{"formula": "RbVOF3 (Pbam, Z = 4, single crystal, 173 K, single-crystal X-ray diffraction)", "source": "experimental", "cell volume [Å³]": 381.8}
{"formula": "BaCrP2O7 (P-1, 22 atoms per cell, diffraction)", "source": "experimental", "cell volume [Å³]": 288.4}
{"formula": "KGa2Cl7 (Pna21, 40 atoms per cell, diffraction)", "source": "experimental", "cell volume [Å³]": 1132}
{"formula": "Ba3Ga2N4 (Pnna, 36 atoms per cell, diffraction)", "source": "experimental", "cell volume [Å³]": 656.3}